Computed values

Calculations on delafossite CuScO2 (R-3m) with PBEsol yield a bulk elastic modulus of 150 GPa.
With PBEsol, we obtain for L12 LaSn3 (Pm-3m) a bulk elastic modulus of 62 GPa. Experiment gives it a bulk modulus of 51.5 GPa (295 K, from elastic constants of the neutron phonon dispersion).
With r2SCAN, we obtain for LaIrAsO (P4/nmm) a bulk elastic modulus of 112 GPa.
Calculations on Eu2Ga3Si (P6/mmm) with r2SCAN yield a bulk elastic modulus of 58 GPa.
Calculations on B32 NaIn with r2SCAN yield a bulk elastic modulus of 28 GPa.
Calculations on CaI2 (Pnnm) with PET-OMAD-S (machine-learned potential) yield a bulk elastic modulus of 18 GPa.
With SevenNet-l3i5 (machine-learned potential), we obtain for ZrMoN2 (P-3m1) a bulk elastic modulus of 334 GPa.
Calculations on Al4P3As (Amm2) with LDA yield a bulk elastic modulus of 86 GPa.